DFT results

BaZr12C9O6 [C2/m]
functional: DFT (r2SCAN)
net magnetization: 0.00 Bohr magnetons per atom

cubic scandia, V_O–N_O complex
functional: hybrid DFT (HSE06)
binding energy of the complex ((N_O–V_O)^{4+} from N_O^{2+} + V_O^{2+}, positive means attraction): -0.53 eV
binding energy of the complex ((N_O–V_O)^{2+} from N_O^{0} + V_O^{2+}, positive means attraction): 0.29 eV
binding energy of the complex ((N_O–V_O)^{+} from N_O^{-} + V_O^{2+}, positive means attraction): 0.84 eV
binding energy of the complex ((N_O–V_O)^{0} from N_O^{-} + V_O^{+}, positive means attraction): 0.41 eV
binding energy of the complex ((N_O–V_O)^{-} from N_O^{-} + V_O^{0}, positive means attraction): 0.07 eV

bromellite (beryllia), B_Be–B_Be complex
functional: hybrid DFT (HSE06)
remark: shallow levels aren't counted
max. stable charge state: 2 e

delta-plutonium [Fm-3m]
functional: DFT (r2SCAN)
Pu spin moment magnitude (with SOC): 4.55 μB

C3H4KN9O3 [P-1]
functional: r2SCAN+rVV10
conduction-band effective mass along a: 37 m0

ordered Sr0.5Ca0.5Mg3 [Amm2]
functional: DFT (r2SCAN)
ε1 at 633 nm: -16
imaginary permittivity ε″ at 633 nm: 7.7

Co2AuSn [P4/mmm], +1% isotropic strain within the (100) plane
functional: DFT (LDA)
net magnetization: 0.28 Bohr magnetons per atom

MnFe8(211) slab [I4/mmm]
functional: DFT (r2SCAN)
E_surf: 2.54 J/m²

NaCaAlF6 [P321], mobile holes (h⁺)
functional: r2SCAN+SOC
remark: The holes are so heavy that they may hop rather than move in bands, which the calculation assumes
Seebeck coefficient S at T = 900 K and doping concentration 1e+18 cm⁻³: 946 μV K⁻¹
Seebeck coefficient S at T = 900 K and doping concentration 1e+19 cm⁻³: 748 μV K⁻¹
Seebeck coefficient S at T = 900 K and doping concentration 1e+20 cm⁻³: 550 μV K⁻¹
Seebeck coefficient S at T = 900 K and doping concentration 1e+21 cm⁻³: 353 μV K⁻¹

bronze-phase titania, C_O, Wyck. 4i, x/a = 0.26, y/b = 0, z/c = 0.15
functional: hybrid DFT (HSE06)
remark: further charges may be stable
transition level (4+/2-) above Ev: 3.13 eV
transition level (4+/2-) below Ec: 1.25 eV

CaTi3O(PO4)3 [P2_1/m]
functional: r2SCAN+U
E_form: -2.97 eV atom⁻¹

HfZr2N4 [Cmcm], CB electrons
functional: r2SCAN+SOC
remark: The undoped crystal's own electrons and holes change the coefficient by 10 μV/K or more up to 10¹⁸ per cm³ at 300 K, up to 10¹⁹ at 600 K and up to 10²⁰ at 900 K, and the second set's often at heavier doping and lower temperature too. Those values hang on the gap, and on giving electrons and holes the same relaxation time. r2SCAN usually makes a gap too narrow. HSE06 gives these bands a gap of 0.71 eV
peak thermoelectric power factor per relaxation time at 300 K: 5.0 ×10¹⁰ W/(m K² s)
peak thermoelectric power factor per relaxation time at 600 K: 13 ×10¹⁰ W/(m K² s)
peak thermoelectric power factor per relaxation time at 900 K: 22 ×10¹⁰ W/(m K² s)

ordered Hf0.875Zr0.125O2 [P1], F_O, Wyck. 1a, frac. coords. 0.19 0.55 0.4, most defect-favoring growth limit
functional: r2SCAN with HSE06 band edges
defect formation energy ΔHD,q (q = +1, EF = EV): -4.28 eV
defect formation energy ΔHD,q (q = -1, EF = EV): 6.58 eV

Tb3CoO6 [Cmc2_1]
functional: DFT (r2SCAN)
compression modulus: 146 GPa

La4Se3O4 [Amm2], -1.6% isotropic strain within the (010) plane
functional: PET-MAD-S 1.6 (machine-learned potential)
mean atomic volume: 20.5 Å3/atom
experiment: unstrained La4Se3O4 (Amm2): volume 21.19 Å³/atom (diffraction)

CuHg2BS4 [I-4], T = 300 K
functional: DFT (r2SCAN)
50% thermal conductivity accumulation frequency at 100 nm grain size: 40 cm-1
90% thermal conductivity accumulation frequency at 100 nm grain size: 183 cm-1

Ba3Ag2Sn4 [C2/m]
functional: DFT (r2SCAN)
average Ba Bader charge: 1.30 e
average Ag Bader charge: -0.60 e
average Sn Bader charge: -0.68 e

P-1 In4Sn3O12(01-1) on P42/mnm ZnF2(110)
functional: r2SCAN+rVV10
work of separation: 1.16 J/m²
closest atomic contact across the interface: 1.93 Å
dipole potential step across the interface: -1.00 eV

SbSe [C2/m]
functional: r2SCAN+rVV10
volume-normalised absorption cross-section of a small spherical particle in water over 400–700 nm: 8.1 μm²/μm³
volume-normalised absorption cross-section of a small spherical particle in water over 700–1350 nm: 3.6 μm²/μm³

TiPd2Au [Pmmn]
functional: DFT (r2SCAN)
bare Drude plasma energy: 4.03 eV
smallest eigenvalue of the unscreened plasma frequency tensor: 3.12 eV
opaque-surface solar absorptance α_sol: 43 %
luminous transmittance T_lum for a 10 nm thin film: 18 %
hyperbolic spectral bandwidth Δ(ħω): 0.00 eV
⟨ε2^inter⟩ (800–2500 nm): 25

Mn3S2Se [P6_3mc]
functional: PET-OMat-S (machine-learned potential)
Hill shear modulus: 18.27 GPa
Young's modulus (Voigt–Reuss–Hill average): 49.25 GPa
elastic tensor component C11: 78.13 GPa
elastic tensor component C12: 40.05 GPa
elastic tensor component C13: 40.48 GPa
elastic tensor component C33: 88.04 GPa

CaNbIr [P4/nmm]
functional: DFT (r2SCAN)
mean Ca Bader volume: 16.0 Å³
mean Nb Bader volume: 16.4 Å³
mean Ir Bader volume: 37.9 Å³

dinickel phosphide (Ni2P) [Fm-3m]
functional: DFT (r2SCAN)
minimum Ni–P interatomic distance: 2.25 Å

Ag2BeGeS4 [I-4], Ge_S, at the allowed chemical potentials that minimize its formation energy
functional: r2SCAN with HSE06 band edges
defect formation energy ΔHD,q (q = -2, EF = EV): 6.70 eV